DFT results

Crystal	Space group	Case	Functional	Remark	Result	experimental value
AlGa4Pd3Y2	P-4m2	-	r2SCAN	-	mean Bader basin volume (Y) 16.1 Å³; mean Bader basin volume (Pd) 22.7 Å³; mean Bader basin volume (Ga) 18.1 Å³; mean Bader basin volume (Al) 10.9 Å³	-
WTaSrNaO6	P4mm	(201) facet	r2SCAN	-	surface energy 1.20 J/m2	-
LaAsSe	Cmce	-	r2SCAN+rVV10	-	states at the Fermi level 0.001 per eV per atom	-
BaMgO2	P3121	-	PBEsol	-	elastic constant C44 41.56 GPa; Poisson's ratio (Hill average) 0.297; longitudinal speed of sound in a polycrystal 5.377 km/s; transverse speed of sound in a polycrystal 2.889 km/s; elastic Debye temperature 375.7 K	-
Y2CoRu2	Immm	-	MACE-MPA-0 (machine-learned potential)	-	volume 19.7 Å³/atom	-
Np2AcK3S6	C2/m	-	r2SCAN+rVV10	-	calculated least direct gap 1.03 eV	-
Ba5Ta4O15	P-3m1	As substituting for O (site 3 of 3), 1 in 15	HSE06	-	calculated widest gap near the Fermi level 1.207 eV; calculated gap between filled and empty levels 0.000 eV	undoped Ba5Ta4O15 (P-3m1): band gap = 3.98 eV (powder, UV-vis diffuse reflectance)
AlZrSiOx glass (Al:Zr:Si = 38:35:27)	-	-	r2SCAN+rVV10	a learned potential made the glass	harmonic heat capacity (100 K) 0.208 J/(g K); harmonic heat capacity (150 K) 0.337 J/(g K); harmonic heat capacity (200 K) 0.443 J/(g K); harmonic heat capacity (250 K) 0.529 J/(g K); harmonic heat capacity (300 K) 0.596 J/(g K); harmonic heat capacity (400 K) 0.689 J/(g K)	-
BiHfTe	R-3m	two-dimensional (2D) nanosheet, 1L	rev-vdW-DF2	-	cleavage energy 0.42 J/m2	-
Y4MgRh3O12	P-1	-	r2SCAN	-	log moment slope with log volume 0.13; hydrostatic bulk modulus 190 GPa	-
Ag2AcF6	C2/m	-	HSE06	-	sizes of the largest moments within atomic spheres (Ag) 0.34 μB	-
barium dititanate	Pnma	absolute temperature 600 K	r2SCAN	-	median free path (heat carriers) 8.2 nm; median speed (heat carriers) 2.9 km/s; median lifetime (heat carriers) 3.4 ps	-
Se8O15	C2	-	G0W0@r2SCAN, before the exciton	-	calculated band gap by G0W0, before the exciton 2.54 eV	-
PtPd2	I4/mmm	-	r2SCAN	-	unscreened plasma energy of free electrons 7.31 eV; least unscreened plasma energy over polarisations 7.03 eV; plasmonic quality −ε1/ε2 at 633 nm 1.1; sunlight absorbed by an opaque piece 22 %; daylight through a 10 nm film 20 %; width of hyperbolic range 0.00 eV	-
Ru5MnNb4	C2/m	-	r2SCAN	-	states at the Fermi level per eV per atom of its element (Nb 4d) 0.55; states at the Fermi level per eV per atom of its element (Mn 3d) 1.29; states at the Fermi level per eV per atom of its element (Ru 4d) 0.55	-
Ir3Hf2Sc	P4/mmm	-	r2SCAN	-	states at the Fermi level 0.53 per eV per atom	-